| Crystal | Space group | System | Method | Remark | Result | measured |
|---|---|---|---|---|---|---|
| BaP$_{10}$ | Cmc2$_1$, orthorhombic | - | r²SCAN | signs depend on the cell's orientation | ions' part of the Pockels coefficient (r33) 0.03 pm/V; ions' part of the Pockels coefficient (r42) 0.12 pm/V; ions' part of the Pockels coefficient (r13) -0.21 pm/V; ions' part of the Pockels coefficient (r23) -0.72 pm/V; ions' part of the Pockels coefficient (r51) 0.41 pm/V | - |
| Ca$_2$BiPdO$_6$ | P2$_1$/c, monoclinic | - | r²SCAN | - | interband ε2 (3 eV) 6.6; interband ε2 (5 eV) 3.0 | - |
| Ni | Fm$\bar{3}$m, cubic | (100) surface plane | r²SCAN | - | work function 4.97 eV | work function = 5.22 eV ((100) face, photoelectric) |
| spinel CdIn$_2$Se$_4$ | Fd$\bar{3}$m, cubic | (311) surface plane | r2SCAN+rVV10 | - | surface energy 0.57 J/m² | - |
| MgPd$_2$Ga | Cmcm, orthorhombic | - | LDA (VWN) | - | density of states within about 0.2 eV of the Fermi level 0.391 states/eV per atom | - |
| Y$_2$N | R$\bar{3}$m, rhombohedral | on the lattice of In2N | GGA-PBEsol | - | calculated band gap 0.00 eV | - |
| Ba$_2$SnS$_3$F$_2$ | Pnma, orthorhombic | - | r²SCAN | - | shear modulus 23.2 GPa; Young's modulus 59.1 GPa; Poisson ratio 0.27; density 4.56 g/cm³; hydrostatic bulk modulus 42.7 GPa; universal anisotropy index 0.20 | - |
| Zr$_5$CuSn$_3$ | P6$_3$/mcm, hexagonal | (11$\bar{2}$0) surface plane | r²SCAN | - | surface energy 1.69 J/m² | - |